Calculated properties

Sc2Se3 in Immm by LDA => volume 23.0 Å^3/atom
CrS in P6$_3$/mmc, +2.4% biaxial strain in the (0001) plane by LDA => volume 12.6 Å^3/atom; vs observed: unstrained CrS (P63/mmc): volume = 14.81 Å³/atom (diffraction)
SrZnW2O8 in I-4 by r2SCAN => volume 12.7 Å^3/atom
FeTiGe$_2$ in Pbam by r2SCAN => volume 14.4 Å^3/atom
Pt$_2$Pd$_6$Cr in P$\bar{1}$ by r2SCAN => volume 14.9 Å^3/atom
Al$_6$NiCo in P$\bar{6}$m2 by PBEsol => volume 13.9 Å^3/atom
ZnCuCsTe$_2$ in I$\bar{4}$m2 by r2SCAN => volume 30.1 Å^3/atom
C$_4$H$_7$CdIN$_2$OS$_2$ in P2$_1$/c by r²SCAN+rVV10 => volume 13.8 Å^3/atom; vs observed: volume = 14.53 Å³/atom (293 K, diffraction)
Cs2CdU3S8 in R3m by r²SCAN+rVV10 => volume 33.6 Å^3/atom
ZnIrHf in Cmcm by r2SCAN => volume 16.7 Å^3/atom
In$_2$Pd$_4$LuMg in R$\bar{3}$m by r2SCAN => volume 17.6 Å^3/atom
Sr2Hf3O8 in C2/m by r2SCAN => volume 15.2 Å^3/atom
Cu$_3$CaSi$_2$ in P6/mmm by rMS-RPBEl => volume 15.2 Å^3/atom
ReBaH$_9$ in Cmcm by r2SCAN => volume 10.3 Å^3/atom
Sc$_2$O$_3$ in R$\bar{3}$c by rigid-ion Morse (force field) => volume 11.7 Å^3/atom; vs observed: Sc2O3 (Ia-3): volume = 11.92 Å³/atom (diffraction)
AuYOTe in Cmme by SevenNet-l3i5 (machine-learned potential) => volume 21.4 Å^3/atom